Simulation summary

Task: estimate the GGA-PBEsol result for rock-salt strontium sulfide (+4.5% shear strain between [001] and [110]).
Answer: calculated VBM–CBM gap 2.20 eV
Experimentally, unstrained SrS (Fm-3m) has a band gap of 4.1 eV (298 K).

Q: What does r2SCAN+rVV10 give for CsYb2Br5 (I4/mcm, #140) (gap: own, wavelength: 589, thickness: 500)?
A: The calculated absorption onset relative to the band gap is 0.09 eV, the calculated Kane parameter Ep for the transition across the lowest direct bandgap is 0.08 eV, the difference in optical absorption threshold between polarizations is 0.33 eV, the linear absorption coefficient at a wavelength of 589 nm is 1.34 per μm, the photovoltaic efficiency limit for an absorber thickness of 500 nm is 28.2 % and the n at 589 nm is 2.03.

Task: estimate the rev-vdW-DF2 result for Hf2ZrC2N (I4mm, #107).
Answer: DOS within ~0.2 eV of EF 0.201 states/eV per atom

Task: estimate the HSE06 hybrid DFT result for BiSb3Se6 (Pmc21, #26).
Answer: calculated VBM–CBM gap 1.39 eV

Q: What does GGA-PBEsol give for SrCd2Ga2 (I4/mmm, #139)?
A: The lowest optical phonon frequency at Γ (imaginary shown as negative) is 65.77 1/cm.

Task: estimate the DFT-LDA result for vulcanite (copper monotelluride).
Answer: magnetic moment 0.00 Bohr magnetons per atom

Q: What does PBE0 give for rock-salt barium sulfide (-0.75% biaxial strain in the (111) plane)?
A: The calculated direct band gap is 4.105 eV.
Measurements on unstrained BaS (NaCl structure, Fm-3m) find a smallest direct gap of 3.94 eV (2 K, at X).

Task: estimate the r2SCAN+rVV10 result for the (100) surface of Hf3PbB (Pm-3m).
Answer: γ_surf 1.77 J m⁻²

Task: estimate the GGA-PBEsol result for ordered Hf0.75Zr0.25N (P-6m2, #187).
Answer: lowest optical phonon frequency at Γ (imaginary shown as negative) 93.90 1/cm, basal-plane ρe-ph at 300 K 26.66 micro-ohm cm, c-axis ρe-ph at 300 K 7.392 micro-ohm cm, total EPC strength λ 0.358 and conduction-electron mean free path at 300 K 9.498 nm

Q: What does r2SCAN+rVV10 give for KSbO2 (C2/c, #15)?
A: The atomic volume is 18.1 Å^3/atom.

Q: What does r2SCAN+rVV10 give for RaBaBi (P4/nmm)?
A: The E_form is -0.94 eV atom⁻¹.

Q: What does GGA-PBE give for SnF3 (Fm-3m, #225)?
A: The magnetic moment is 0.00 Bohr magnetons per atom.

Q: What does PET-OMat-S (machine-learned potential) give for Al3P2As (I-4m2, #119)?
A: The bulk modulus B is 77 GPa.

Q: What does r2SCAN meta-GGA give for IrZn3 (P63/mmc, #194)?
A: The ρ is 11.84 g/cm³, the E_coh is 3.12 eV atom⁻¹ and the total density of states (TDOS) at EF is 0.34 per eV per atom.

Task: estimate the r2SCAN+rVV10 result for chromium disulfide (C2/m, #12).
Answer: atomic volume 17.6 Å^3/atom

Q: What does r2SCAN meta-GGA give for Nb2Mo2O11 (R-3m, #166)?
A: The ρ is 3.89 g/cm³, the decomposition energy (negative if stable) is 8 meV per atom and the E_coh is 6.14 eV atom⁻¹.

Q: What does HSE06+D3 give for LiCuSe (P63/mmc, #194)?
A: The calculated Eg^dir is 1.48 eV, the ρ is 5.48 g/cm³ and the decomposition energy (negative if stable) is 77 meV per atom.

Q: What does GGA-PBE give for LiCuMoO4 (I-4, #82)?
A: The ρ is 3.88 g/cm³, the decomposition energy (negative if stable) is 51 meV per atom and the E_coh is 5.11 eV atom⁻¹.

Q: What does PET-OMAD-S (machine-learned potential) give for low cristobalite (silica) (at 1.5 GPa) (remark: without LO-TO splitting)?
A: The top zone-centre optical mode is 1141 1/cm.
As measured, SiO2 (P41212) at ambient pressure has a highest zone-centre phonon of 1196 cm⁻¹ (powder, infrared spectroscopy).

Q: What does r2SCAN+rVV10 give for SiBr2 (Pnma)?
A: The ρ is 3.37 g/cm³, the decomposition energy (negative if stable) is 36 meV per atom and the E_coh is 3.30 eV atom⁻¹.

Task: estimate the GW (G₀W₀@PBE) result for rutile germanium dioxide.
Answer: calculated VBM–CBM gap 3.70 eV
Measurements on it find a band gap of 4.68 eV (rutile).

Task: estimate the GW (G₀W₀@PBE) result for MgO (Fm-3m) (-1% biaxial strain in the (001) plane).
Answer: calculated VBM–CBM gap 7.30 eV
As measured, unstrained MgO (rocksalt, Fm-3m) has a band gap of 7.5 eV (approximate value).

Task: estimate the r2SCAN+rVV10 result for η-Cu2In (P63/mmc, #194).
Answer: solar absorptance of a flat surface 30 %, quasi-static Q_LSPR (−ε1/ε2) at 633 nm 0.09 and reflectance R at λ = 633 nm 63 %

Q: What does PET-OMAD-S (machine-learned potential) give for B1 cadmium sulfide?
A: The atomic volume is 19.7 Å^3/atom.
Measurements on CdS (F-43m) find a volume of 24.81 Å³/atom (diffraction).

Task: estimate the HSE06 hybrid DFT result for RhAsS (Pca21, #29).
Answer: calculated Eg^dir 2.31 eV

Task: estimate the r2SCAN meta-GGA result for Sr2Y2Cu5Si (R3m).
Answer: atomic volume 23.2 Å^3/atom

Task: estimate the r2SCAN+rVV10 with independent particles and HSE06's gap result for SeBr2Cl2 (P2/c, #13).
Answer: independent-particle electronic dielectric constant 6.11, Vd 5.9, difference in optical absorption threshold between polarizations 0.29 eV, photovoltaic efficiency limit for an absorber thickness of 500 nm 4.8 % and linear absorption coefficient at a wavelength of 589 nm 0.00 per μm

Task: estimate the PET-OMAD-S (machine-learned potential) result for Ta3Nb (Fm-3m).
Answer: Hill-averaged shear modulus GH 22.97 GPa, VRH-averaged elastic modulus E 65.93 GPa, highest Gamma-point phonon wavenumber of the calculated cell 183.1 1/cm, mixing enthalpy (reference states: Nb and Ta, both in space group Im-3m) 3.871 meV per atom, Hill-averaged Poisson ratio 0.435 and aggregate compressional wave velocity VP 3.650 km/s

Task: estimate the r2SCAN meta-GGA result for Tl2Cu2ZrTe4 (P42/mcm).
Answer: ρ 6.94 g/cm³ and E_coh 3.48 eV atom⁻¹

Task: estimate the r2SCAN meta-GGA result for NaAgBi2S4 (P2/m, #10).
Answer: magnetic moment 0.00 Bohr magnetons per atom

Task: estimate the r2SCAN meta-GGA result for Li3Cu2SbO6 (C2/c, #15).
Answer: max. atomic moment 0.66 μ_B, saturation magnetization 0.00 T and energy of the lowest non-ferromagnetic order relative to the ferromagnetic state -2 meV per magnetic atom

Task: estimate the r2SCAN+rVV10 result for CsSnBrCl2 (P21/c, #14).
Answer: ρ 3.82 g/cm³, decomposition energy (negative if stable) 1 meV per atom and E_coh 3.27 eV atom⁻¹